DFT results

r2SCAN run on CaZr2N3 (P-3m1, #164) finished: volume = 13 Å³/atom
rev-vdW-DF2 run on GeBr5Cl (C2) finished: volume = 35 Å³/atom
LDA run on BeCuS2 (P-4m2, #115) finished: volume = 15 Å³/atom
r2SCAN+U run on TlVF3 (P63/mmc, #194) finished: volume = 16 Å³/atom
PBEsol run on hcp metallic silver finished: volume = 17 Å³/atom; vs expt.: volume = 17.81 Å³/atom (diffraction)
GFN1-xTB (tight binding) run on wurtzite InN (P63mc), at 1.5 GPa finished: volume = 17 Å³/atom; vs expt.: InN (P63mc) at ambient pressure: volume = 15.39 Å³/atom (diffraction)
r2SCAN run on LiReIr4Zn2 (P-6m2, #187), spin-unpolarized finished: volume = 14 Å³/atom
PBE run on hafnium germanate (HfGeO4) (I41md, #109) finished: volume = 11 Å³/atom; vs expt.: HfGeO4 (I41/a): volume = 10.34 Å³/atom (diffraction)
r2SCAN run on Er2Si2O7 (C2/m) finished: volume = 13 Å³/atom; vs expt.: Er2Si2O7 (P21/c): volume = 12.69 Å³/atom (diffraction)
r2SCAN run on La2Cu (Pnma, #62) finished: volume = 28 Å³/atom
PBEsol run on delafossite ScCuO2 (R-3m), +2% biaxial strain in the (10-10) plane finished: volume = 13 Å³/atom; vs expt.: unstrained ScCuO2 (R-3m): volume = 12.75 Å³/atom (diffraction)
r2SCAN+rVV10 run on Cs2PdSe4 (C2/m) finished: volume = 33 Å³/atom
r2SCAN+U run on Na3NiO4 (P2/c) finished: volume = 11 Å³/atom
r2SCAN run on Cd3Zn2Al2Te8 (F222, #22) finished: volume = 32 Å³/atom
PET-OMat-S (machine-learned potential) run on TiNbAl2 (I4/mmm, #139) finished: volume = 17 Å³/atom
r2SCAN run on sodium azide (NaN3) (R-3m, #166), [0001] axis strained uniaxially by +1% finished: volume = 14 Å³/atom
r2SCAN+rVV10 run on BaBiTeS2 (P21/m, #11) finished: volume = 30 Å³/atom
r2SCAN+rVV10 run on BaPtSb (P63/mmc, #194) finished: volume = 29 Å³/atom
rev-vdW-DF2 run on phosphonitrile chloride (PNCl2) (P41, #76) finished: volume = 22 Å³/atom; vs expt.: PNCl2 (Pnma): volume = 23.65 Å³/atom (diffraction)
LDA run on CaCu5 (P6/mmm, #191) finished: volume = 14 Å³/atom
LDA run on rock-salt ZrC (Fm-3m), +3% biaxial strain in the (001) plane finished: volume = 13 Å³/atom; vs expt.: unstrained ZrC (Fm-3m): volume = 12.98 Å³/atom (298 K, diffraction)
PBEsol run on ordered Si0.5Ge0.25Sn0.25 (P-4m2, #115), +2% equibiaxial strain in (001) finished: volume = 25 Å³/atom
LDA run on ScAg2Al (Fm-3m) finished: volume = 17 Å³/atom; vs expt.: volume = 17.68 Å³/atom (diffraction)
PBEsol run on TiAlRu2 (P4/mmm, #123) finished: volume = 14 Å³/atom